Calculated properties

compound & space group & system & theory & remark & result & expt. \\
\hline
BaGeO3(001) (P2_12_12_1) covered by Re(0001) (P6_3/mmc) & - & - & r²SCAN+rVV10 & - & shortest nearest-neighbor distance across the interface 2.31 Å; interface dipole potential 3.71 eV & - \\
P10As5Te50S35 glass & - & - & r²SCAN+rVV10 & a learned potential made the glass; this method failed its lab check; its conductivities tend to be low & thermal conductivity at 600 K from Allen-Feldman theory 0.137 W/m-K & - \\
γ-Nb4N3 & - & at 300 kelvin & r2SCAN meta-GGA & - & third- to second-order force ratio F3/F2 in percent at classical thermal displacements 14; percentage contribution of four-phonon processes to the scattering of heat-carrying phonons 40; wave-like tunneling share of κL in percent 1 & - \\
PbS(100) (Fm-3m) covered by W5Si3(100) (I4/mcm) & - & - & r²SCAN+rVV10 & this method failed a lab check: work of separation & ideal work of separation (W_sep) 1.68 J/m2 & - \\
orthorhombic V2Co3Al & No. 65 & - & r2SCAN meta-GGA & - & nearest-neighbour V–Co distance 2.45 Å; nearest-neighbour Co–Al distance 2.50 Å & - \\
orthorhombic URhSi2 & No. 62 & - & r2SCAN meta-GGA & - & E_f -0.80 eV/atom & - \\
orthorhombic AuAgIn3Sn & No. 25 & - & DFT-LDA & - & density of states within about 0.2 eV of the Fermi energy 0.371 states/eV per atom & - \\
hexagonal YAuGe & No. 186 & - & PBE0 & - & cell volume per atom 20.8 A^3/atom & volume = 20.52 Å³/atom (diffraction) \\
LiBa2TcN4 & P21/m & - & r2SCAN meta-GGA & - & cell volume per atom 17.1 A^3/atom & - \\
rhombohedral AgGaTe2 & No. 160 & - & HSE06 hybrid DFT & - & calculated band gap with SOC 0.00 eV & AgGaTe2 (chalcopyrite, I-42d): band gap = 1.32 eV (direct) \\
hexagonal BaSb & No. 187 & at 300 kelvin & r²SCAN+rVV10 & - & intragranular κ_lat along the a axis (grain size 100 nm) 1.6 W/m-K; κL ∥ b (within one 100 nm grain) 1.6 W/m-K; phonon thermal conductivity in the c direction inside one 100 nm grain 1.3 W/m-K & - \\
rhombohedral MgZn6Se5Te2 & No. 160 & neutral zinc-site vacancy (site 2 of 6), 42-atom supercell, elemental reference states & BEEF-vdW & doubtful: it includes the strain energy of another functional's geometry & ΔEf 1.35 eV & - \\
41.9Al2O3–52.9SiO2–5.1Y2O3 glass (mol%) & - & - & r²SCAN+rVV10 & a learned potential made the glass & electronic dielectric constant εel 2.64; static dielectric constant (electronic + ionic) 7.26 & - \\
LaIrSi-type BaPtAs & - & mobile electrons & r²SCAN + spin-orbit coupling & The undoped crystal's own electrons and holes change the coefficient by 10 μV/K or more up to 10²¹ per cm³ at 300 K, up to 10²¹ at 600 K and up to 10²¹ at 900 K, and the second set's often at heavier doping and lower temperature too. Those values, of which some even have their sign reversed, hang on the overlap, and on giving electrons and holes the same relaxation time. r2SCAN can close a real gap. HSE06 gives these bands no gap & S (900 K, doping 1e+18 cm⁻³) -8 μV/K; S (900 K, doping 1e+19 cm⁻³) -8 μV/K; S (900 K, doping 1e+20 cm⁻³) -10 μV/K; S (900 K, doping 1e+21 cm⁻³) -33 μV/K & - \\
monoclinic LaAuBi & No. 12 & - & r²SCAN+rVV10 & - & interband imaginary permittivity ε″ at 0.5 eV 28; interband imaginary permittivity ε″ at 0.75 eV 25; interband imaginary permittivity ε″ at 1 eV 21; interband imaginary permittivity ε″ at 1.25 eV 21; interband imaginary permittivity ε″ at 1.5 eV 25; interband imaginary permittivity ε″ at 2 eV 25 & - \\
monoclinic Zn2Zr3O8 & No. 12 & - & GGA-PBEsol & - & lowest ω_opt(Γ) (< 0 if imaginary) 79.74 cm⁻¹; mean clamped-ion dielectric constant 4.691; mean long-wavelength refractive index 2.166 & - \\
Pd8In2P & Immm & - & r2SCAN meta-GGA & - & interband imaginary permittivity ε″ at 0.5 eV 79; interband imaginary permittivity ε″ at 0.75 eV 45; interband imaginary permittivity ε″ at 1 eV 34; interband imaginary permittivity ε″ at 1.25 eV 27; interband imaginary permittivity ε″ at 1.5 eV 24; interband imaginary permittivity ε″ at 2 eV 17 & - \\
tetragonal Y2ScGa2 & No. 127 & - & r2SCAN meta-GGA & - & E_f -0.65 eV/atom & - \\
cubic PdPtAgBi & No. 216 & - & r2SCAN meta-GGA & - & perceptual lightness L* 75; CIELAB red-green coordinate a* -2; yellowness (b*) -2; colour coordinate C* (CIELAB) 3 & - \\
monoclinic Pb5SO8 & No. 14 & +2% (001) biaxial strain & PET-OMAD-S (machine-learned potential) & - & cell volume per atom 18.1 A^3/atom & unstrained Pb5SO8 (P21/c): volume = 17.52 Å³/atom (diffraction) \\
tetragonal Hf6InSn & No. 123 & - & r2SCAN meta-GGA & - & incompressibility 113 GPa & - \\
cubic FeBe2Si & No. 216 & - & r2SCAN meta-GGA & - & site magnetic moment (max.) 1.28 Bohr magnetons; saturation magnetization 0.00 T; magnitude of the spin polarization at the Fermi level 0.00 %; E(lowest non-FM order) − E(FM) -66 meV per magnetic atom & - \\
F-43m BAs(110) on P-43m Cu3TaSe4(110) & - & - & r²SCAN+rVV10 & - & shortest nearest-neighbor distance across the interface 2.06 Å & - \\
rhombohedral TlBiS2 & No. 166 & - & r²SCAN+rVV10 & - & average vibrational frequency of the thallium atoms 43 cm⁻¹; average vibrational frequency of the bismuth atoms 73 cm⁻¹; average vibrational frequency of the sulfur atoms 177 cm⁻¹ & - \\